Computed values

Compound; Space group; System; Method; Remark; Result; experiment
KCoO2; R-3m; -; PBEsol; -; "elastic constant C44 71.26 GPa; Poisson's ratio (Hill average) 0.254; longitudinal speed of sound in a polycrystal 7.208 km/s; transverse speed of sound in a polycrystal 4.142 km/s; elastic Debye temperature 618.4 K"; -
RbMg4PAs2; #123; -; MACE-MPA-0 (machine-learned potential); -; "elastic constant C44 7.33 GPa; Poisson's ratio (Hill average) 0.249; longitudinal speed of sound in a polycrystal 3.821 km/s; transverse speed of sound in a polycrystal 2.208 km/s; elastic Debye temperature 247.9 K"; -
NiGa4; #152; -; SevenNet-l3i5 (machine-learned potential); -; "elastic constant C44 15.59 GPa; Poisson's ratio (Hill average) 0.381; longitudinal speed of sound in a polycrystal 3.532 km/s; transverse speed of sound in a polycrystal 1.547 km/s; elastic Debye temperature 204.7 K"; -
MgZrAg; P4/nmm; -; PET-OMat-S (machine-learned potential); -; "elastic constant C44 46.13 GPa; Poisson's ratio (Hill average) 0.284; longitudinal speed of sound in a polycrystal 4.258 km/s; transverse speed of sound in a polycrystal 2.339 km/s; elastic Debye temperature 282.5 K"; -
LiCuC2; #123; -; HSE06; -; "elastic constant C44 3.05 GPa; Poisson's ratio (Hill average) 0.294"; -
Co2PtNiAl2; P4mm; -; MACE-MPA-0 (machine-learned potential); -; "elastic constant C44 129.1 GPa; Poisson's ratio (Hill average) 0.318; longitudinal speed of sound in a polycrystal 5.507 km/s; transverse speed of sound in a polycrystal 2.842 km/s; elastic Debye temperature 410.7 K"; -
Cd2Zn2SSe3; #156; -; PET-OMAD-S (machine-learned potential); -; "elastic constant C44 16.71 GPa; Poisson's ratio (Hill average) 0.344; longitudinal speed of sound in a polycrystal 3.979 km/s; transverse speed of sound in a polycrystal 1.938 km/s; elastic Debye temperature 223.7 K"; -
chalcopyrite CuGaTe2; #122; -; PET-OMAD-S (machine-learned potential); -; "elastic constant C44 30.80 GPa; highest zone-centre vibration of the computed cell 201.5 cm⁻¹; Poisson's ratio (Hill average) 0.315; longitudinal speed of sound in a polycrystal 3.724 km/s; transverse speed of sound in a polycrystal 1.935 km/s; elastic Debye temperature 215.1 K"; longitudinal speed of sound 3.817 km/s, transverse speed of sound 2.072 km/s, Debye temperature 226 K (chalcopyrite, calorimetric, 0 K value, low-temperature specific heat)
Ti4CrMoNi2; #123; -; SevenNet-l3i5 (machine-learned potential); -; "elastic constant C44 38.31 GPa; Poisson's ratio (Hill average) 0.387; longitudinal speed of sound in a polycrystal 5.790 km/s; transverse speed of sound in a polycrystal 2.484 km/s; elastic Debye temperature 344.7 K"; -
Ba2AgAs; #225; -; BEEF-vdW; -; "elastic constant C44 16.01 GPa; Poisson's ratio (Hill average) 0.236; longitudinal speed of sound in a polycrystal 3.147 km/s; transverse speed of sound in a polycrystal 1.849 km/s; elastic Debye temperature 189.2 K"; -
ZrNiGe; #129; -; PET-OMat-S (machine-learned potential); -; "elastic constant C44 82.24 GPa; Poisson's ratio (Hill average) 0.274; longitudinal speed of sound in a polycrystal 5.669 km/s; transverse speed of sound in a polycrystal 3.163 km/s; elastic Debye temperature 415.9 K"; -
Sc2SbTe; P4/mmm; -; PET-OMAD-S (machine-learned potential); -; "elastic constant C44 24.23 GPa; Poisson's ratio (Hill average) 0.266; longitudinal speed of sound in a polycrystal 4.599 km/s; transverse speed of sound in a polycrystal 2.595 km/s; elastic Debye temperature 296.4 K"; -
Co9InSn2; #164; -; MACE-MPA-0 (machine-learned potential); -; "elastic constant C44 36.22 GPa; Poisson's ratio (Hill average) 0.392; longitudinal speed of sound in a polycrystal 4.952 km/s; transverse speed of sound in a polycrystal 2.087 km/s; elastic Debye temperature 298.3 K"; -
SrCuIn3; I4mm; -; PET-MAD-S 1.6 (machine-learned potential); -; "elastic constant C44 32.70 GPa; Poisson's ratio (Hill average) 0.277; longitudinal speed of sound in a polycrystal 3.682 km/s; transverse speed of sound in a polycrystal 2.044 km/s; elastic Debye temperature 232.5 K"; -
Sr4ZnCd; #129; -; PET-MAD-S 1.6 (machine-learned potential); -; "elastic constant C44 13.19 GPa; Poisson's ratio (Hill average) 0.202; longitudinal speed of sound in a polycrystal 3.001 km/s; transverse speed of sound in a polycrystal 1.834 km/s; elastic Debye temperature 177.7 K"; -
Co2GaGe; #225; -; HSE06; -; "elastic constant C44 34.63 GPa; largest spin moment on one atom 1.096 μB; Poisson's ratio (Hill average) 0.371; longitudinal speed of sound in a polycrystal 4.942 km/s; transverse speed of sound in a polycrystal 2.236 km/s; elastic Debye temperature 328.9 K"; -
Mg2CdZnO4; #121; -; MACE-MPA-0+D3(BJ) (machine-learned potential); -; "elastic constant C44 56.93 GPa; Poisson's ratio (Hill average) 0.361; longitudinal speed of sound in a polycrystal 5.813 km/s; transverse speed of sound in a polycrystal 2.713 km/s; elastic Debye temperature 387.4 K"; -
TaRu3Si2; #123; -; PET-OMat-S (machine-learned potential); -; "elastic constant C44 75.58 GPa; Poisson's ratio (Hill average) 0.332; longitudinal speed of sound in a polycrystal 5.767 km/s; transverse speed of sound in a polycrystal 2.893 km/s; elastic Debye temperature 403.8 K"; -
YCr2AlO6; #146; -; r2SCAN; -; "elastic constant C44 112.0 GPa; largest spin moment on one atom 2.583 μB; Poisson's ratio (Hill average) 0.293; longitudinal speed of sound in a polycrystal 8.184 km/s; transverse speed of sound in a polycrystal 4.430 km/s; elastic Debye temperature 674.9 K"; -
K2TeBr4; #139; -; HSE06; -; "elastic constant C44 2.80 GPa; Poisson's ratio (Hill average) 0.285; longitudinal speed of sound in a polycrystal 2.181 km/s; transverse speed of sound in a polycrystal 1.195 km/s; elastic Debye temperature 118.3 K"; -
Sc2SiGeS6; #146; -; MACE-MPA-0+D3(BJ) (machine-learned potential); -; "elastic constant C44 12.37 GPa; Poisson's ratio (Hill average) 0.247"; -
Sr2InBi5; #139; at the lattice parameters of Ca2InBi5; PET-OMat-S (machine-learned potential); -; "elastic constant C44 21.33 GPa; Poisson's ratio (Hill average) 0.364; longitudinal speed of sound in a polycrystal 2.763 km/s; transverse speed of sound in a polycrystal 1.279 km/s; elastic Debye temperature 137.0 K"; -
Ba3Fe2SnO9; #164; -; MACE-MPA-0 (machine-learned potential); -; "elastic constant C44 58.83 GPa; highest zone-centre vibration of the computed cell 580.8 cm⁻¹; Poisson's ratio (Hill average) 0.272; longitudinal speed of sound in a polycrystal 5.647 km/s; transverse speed of sound in a polycrystal 3.162 km/s; elastic Debye temperature 438.1 K"; -
IrAgCu2Co4; #156; -; MACE-MPA-0 (machine-learned potential); -; "elastic constant C44 34.24 GPa; Poisson's ratio (Hill average) 0.362; longitudinal speed of sound in a polycrystal 4.450 km/s; transverse speed of sound in a polycrystal 2.070 km/s; elastic Debye temperature 292.0 K"; -
NbFeP; #216; -; PBEsol; -; "elastic constant C44 112.5 GPa; Poisson's ratio (Hill average) 0.288; longitudinal speed of sound in a polycrystal 7.287 km/s; transverse speed of sound in a polycrystal 3.977 km/s; elastic Debye temperature 549.7 K"; -
Al4AsSb3; #156; -; PET-OMat-S (machine-learned potential); -; "elastic constant C44 24.83 GPa; Poisson's ratio (Hill average) 0.261; Vickers hardness (empirical estimate) 4.416 GPa; longitudinal speed of sound in a polycrystal 4.757 km/s; transverse speed of sound in a polycrystal 2.707 km/s; elastic Debye temperature 293.2 K"; -
Li2HfI6; #162; -; PET-OMAD-S+D3(BJ) (machine-learned potential); -; "elastic constant C44 11.11 GPa; Poisson's ratio (Hill average) 0.221"; -
CsLiHgF6; #149; -; PET-MAD-S 1.6 (machine-learned potential); -; "elastic constant C44 10.43 GPa; Poisson's ratio (Hill average) 0.358; longitudinal speed of sound in a polycrystal 2.869 km/s; transverse speed of sound in a polycrystal 1.349 km/s; elastic Debye temperature 170.5 K"; -
Hf2S; #194; -; r2SCAN; -; "elastic constant C44 106.5 GPa; Poisson's ratio (Hill average) 0.253; longitudinal speed of sound in a polycrystal 4.782 km/s; transverse speed of sound in a polycrystal 2.749 km/s; elastic Debye temperature 339.2 K"; -
Cs4RhO4; I4/m; -; PBEsol; not the ground state; "elastic constant C44 3.53 GPa; largest spin moment on one atom 1.367 μB; Poisson's ratio (Hill average) 0.354; longitudinal speed of sound in a polycrystal 2.496 km/s; transverse speed of sound in a polycrystal 1.186 km/s; elastic Debye temperature 138.0 K"; -
LiBaZnF6; P312; -; PET-MAD-S 1.6 (machine-learned potential); -; "elastic constant C44 28.06 GPa; Poisson's ratio (Hill average) 0.333; longitudinal speed of sound in a polycrystal 4.247 km/s; transverse speed of sound in a polycrystal 2.126 km/s; elastic Debye temperature 290.5 K"; -
RbLiHfF6; #149; at the lattice parameters of RbLiTiF6; PET-MAD-S 1.6 (machine-learned potential); -; "elastic constant C44 19.50 GPa; Poisson's ratio (Hill average) 0.346; longitudinal speed of sound in a polycrystal 3.711 km/s; transverse speed of sound in a polycrystal 1.802 km/s; elastic Debye temperature 240.2 K"; -